{"compound": "tetragonal scandium titanium indium carbide ScTi2InC", "space_group": "P4/mmm", "method": "DFT-r2SCAN", "carbon electric field gradient (V_zz) [×10²¹ V/m²]": 0.65, "asymmetry parameter η of the C EFG tensor": 0.00}
{"compound": "GaAlNAs", "space_group": "P2221", "method": "OFR2", "remark": "doubtful: it includes the strain energy of another functional's geometry", "E_form [eV per atom]": -0.45}
{"compound": "GeAs2Te4", "space_group": "R-3m", "system": "-3.6% uniaxial strain along [1-100]", "method": "HLE17", "calculated smallest valence-to-conduction band gap at the same k-point [eV]": 0.493}
{"compound": "triclinic cadmium cobalt oxide Cd2Co3O8", "space_group": "P-1", "method": "r²SCAN+U shifted to the HSE06 gap", "589 nm refractive index for polarization 16° off the c-axis": 2.75, "n(589 nm) at 4° from the a axis": 3.09, "principal refractive index at 589 nm approximately along b*": 3.19}
{"compound": "orthorhombic SrLaPt2 intermetallic", "space_group": "Amm2", "method": "DFT-r2SCAN", "elastic stiffness constant C44 [GPa]": 21.8, "elastic stiffness constant C55 [GPa]": 34.8, "elastic stiffness constant C66 [GPa]": 32.8}
{"compound": "rhombohedral potassium dysprosium oxide KDyO2", "space_group": "R-3m", "method": "DFT-r2SCAN", "potassium electric field gradient (V_zz) [×10²¹ V/m²]": -4.07, "asymmetry parameter η of the K EFG tensor": 0.00, "magnitude of e²qQ/h at the K site [MHz]": 5.93, "highest nuclear quadrupole resonance frequency of potassium [MHz]": 2.96}
{"compound": "tetragonal ScVAu4 intermetallic", "space_group": "P4/mmm", "method": "DFT-r2SCAN", "Sc 3d projected DOS at the Fermi level (states/eV per Sc atom)": 0.26, "V 3d projected DOS at the Fermi level (states/eV per V atom)": 0.46, "Au 5d projected DOS at the Fermi level (states/eV per Au atom)": 0.022}
{"compound": "tetragonal Ba2Rh2GeSi", "space_group": "P4mm", "method": "r²SCAN+rVV10", "asymmetry parameter η of the Ge EFG tensor": 0.00, "asymmetry parameter η of the Si EFG tensor": 0.00}
{"compound": "cubic LaPt4Pd intermetallic", "space_group": "F-43m", "method": "DFT-HSE06", "E_form [eV per atom]": -0.83}
{"compound": "high-temperature germanium diselenide", "system": "(001) slab, outermost layer 3 Se, subsurface 2 Se", "method": "r²SCAN+rVV10", "E_cleav [meV Å⁻²]": 13.6, "mean of the two principal surface stresses (tension positive) [N/m]": 0.0}
{"compound": "C18H13ClN2O2", "space_group": "P-1", "method": "r²SCAN+rVV10", "shortest H–Cl bond length [Å]": 2.04}
{"compound": "orthorhombic Ga2SeTe2", "space_group": "Imm2", "system": "+1.5% uniaxial strain along [100]", "method": "DFT-r2SCAN", "strain-induced change in total energy [meV per atom]": 1.372, "axial stress under uniaxial loading (tensile positive) [GPa]": 0.973}
{"compound": "orthorhombic Cu2SnTe3 (010) on top of cubic LuNiSb (110)", "method": "r²SCAN+rVV10", "shortest interfacial contact distance [Å]": 2.59, "dipole potential step across the interface [eV]": 0.690}
{"compound": "orthorhombic MoO3 (100) on top of orthorhombic GeSe (001)", "method": "r²SCAN+rVV10", "work per unit area to separate the interface into two free surfaces [J/m2]": 0.341, "shortest interfacial contact distance [Å]": 2.81, "dipole potential step across the interface [eV]": 1.99}
{"compound": "orthorhombic titanium diselenide (TiSe2)", "space_group": "Pbcn", "system": "-0.8% biaxial strain in the (001) plane", "method": "DFT-PBEsol", "lowest Γ-point phonon frequency excluding acoustic modes (imaginary reported as negative) [cm^-1]": 66.55}
{"compound": "beta-silicon triboride", "system": "In substitutional on Si, site 8h at 0 0.15 0.0, in the growth that favours it most", "method": "r²SCAN with HSE06 band edges", "energy of defect formation with the Fermi level at the gap centre [eV]": 1.92}
{"compound": "Fe2Co2B", "space_group": "Pm", "method": "DFT-r2SCAN", "remark": "the magnetic order is undecided", "magnetization M [Bohr magnetons per atom]": 1.60}
{"compound": "monoclinic indium tin sulfide In4SnS7", "space_group": "Pc", "method": "r²SCAN+rVV10 shifted to the HSE06 gap", "calculated optical absorption onset relative to E_g [eV]": 0.29, "direct optical absorption onset E_onset at 10 μm⁻¹ [eV]": 3.45, "absorption coefficient at 589 nm from direct transitions [per μm]": 0.00, "ideal solar cell efficiency for a 0.5 μm thick absorber with direct absorption only [%]": 6.2}
{"compound": "orthorhombic lanthanum tetraphosphate (La2P4O13)", "space_group": "C2221", "method": "DFT-r2SCAN", "m_e* [m_e]": 25.00}
{"compound": "monoclinic SrCu2SnGeTe4", "space_group": "Cm", "method": "DFT-HSE06", "calculated energy band gap [eV]": 0.55}
{"compound": "orthorhombic barium magnesium bismuth antimonide Ba2MgBiSb", "space_group": "Cmc21", "system": "at 300 K", "method": "r²SCAN+rVV10", "cubic-to-harmonic force ratio in percent at classical thermal displacements": 19, "percentage contribution of four-phonon processes to the scattering of heat-carrying phonons": 7, "percentage contribution of tunneling to thermal conductivity": 4}
{"compound": "hexagonal GaN (11-20) on top of Ruddlesden-Popper Ca3Ti2O7 (100), lattice match 2", "method": "r²SCAN+rVV10", "work per unit area to separate the interface into two free surfaces [J/m2]": 2.48, "shortest interfacial contact distance [Å]": 2.00, "dipole potential step across the interface [eV]": 3.51}
{"compound": "CaBi2", "space_group": "Cmcm", "method": "BEEF-vdW", "unit cell dimension a [Å]": 4.845, "b [Å]": 17.473, "cell parameter along the c axis [Å]": 4.627, "lab value": "a = 4.697, b = 17.069, c = 4.613 Å (diffraction, on the paper's own axes)"}
{"compound": "bcc W (110) on top of cubic La2O3 (110)", "method": "r²SCAN+rVV10", "shortest interfacial contact distance [Å]": 1.86, "dipole potential step across the interface [eV]": 3.45}
{"compound": "triclinic PbCdSeTe", "space_group": "P1", "system": "neutral Te self-interstitial, 36-atom cell", "method": "r²SCAN50", "calculated largest energy gap near the Fermi level [eV]": 2.915, "calculated E_gap (HOMO-LUMO) [eV]": 2.915}
{"compound": "monoclinic Rb5Br2Cl3", "space_group": "C2/m", "method": "r²SCAN+rVV10", "E_hull [meV per atom]": 45, "cohesive energy E_c [eV per atom]": 3.22, "mass density [g/cc]": 3.07}
{"compound": "orthorhombic silver tantalum sulfide AgTaS3", "space_group": "Cmcm", "system": "Pm substitutional on Ag", "method": "DFT-HSE06", "remark": "further charges may be stable; 4f levels left out", "(2+/+) charge transition level above the VBM [eV]": 0.28, "(2+/+) charge transition level below the CBM [eV]": 0.11, "(+/0) charge transition level above the VBM [eV]": 0.36, "(+/0) charge transition level below the CBM [eV]": 0.03}
{"compound": "cubic NiAgGaAl intermetallic", "space_group": "F-43m", "method": "GAM", "lowest Γ-point phonon frequency excluding acoustic modes (imaginary reported as negative) [cm^-1]": 143.9}
{"compound": "P3121 GeO2(10-10) on I-42m Zr3GeO8(101)", "method": "r²SCAN+rVV10", "work per unit area to separate the interface into two free surfaces [J/m2]": 2.74, "shortest interfacial contact distance [Å]": 1.75, "dipole potential step across the interface [eV]": 2.58}
{"compound": "polar orthorhombic zirconia", "method": "DFT-HSE06", "calculated E_g (direct) [eV]": 5.70, "mass density [g/cc]": 6.04, "energy relative to competing phases [meV per atom]": 22, "lab value": "ZrO2 (monoclinic, P21/c): smallest direct gap 5.3 eV (electron energy loss spectroscopy), density 5.65 g/cm³"}
{"compound": "Ti3NiAl2C", "space_group": "Fd-3m", "method": "DFT-r2SCAN", "cell volume per atom [Å3/atom]": 13.3}
{"compound": "tetragonal Sr2ScPt4Al3 intermetallic", "space_group": "P-4m2", "method": "DFT-r2SCAN", "magnitude of e²qQ/h at the Sc site [MHz]": 15.6, "highest nuclear quadrupole resonance frequency of scandium [MHz]": 3.33}